In experiments on Ca5(PO4)3F (P63/m), the formation enthalpy is -13744 kJ/mol for Ca10(PO4)6F2 (fluoroapatite, single crystal, 298 K). At the HSEsol level, hexagonal Ca5(PO4)3F (P6_3/m) shows a heat of formation of -3.2 eV per atom.
According to DFT (r2SCAN), tetragonal La2Pt4Ga3P (P-4m2) has a heat of formation of -1.1 eV per atom.
According to DFT (r2SCAN), Mg8Rh2Bi3 (Cmmm) has a lightness (L*) of 79, a CIELAB red-green coordinate a* of 0.00, a b* of 5 and a C* (CIELAB color) of 5.
When Mg0.5Zn0.5O (alloy, P63mc) is measured, the band gap is 4.5 eV (film). At the hybrid DFT (HSE06) level, trigonal ordered Mg0.5Zn0.5O (P3m1) shows a calculated smallest direct gap of 3.517 eV.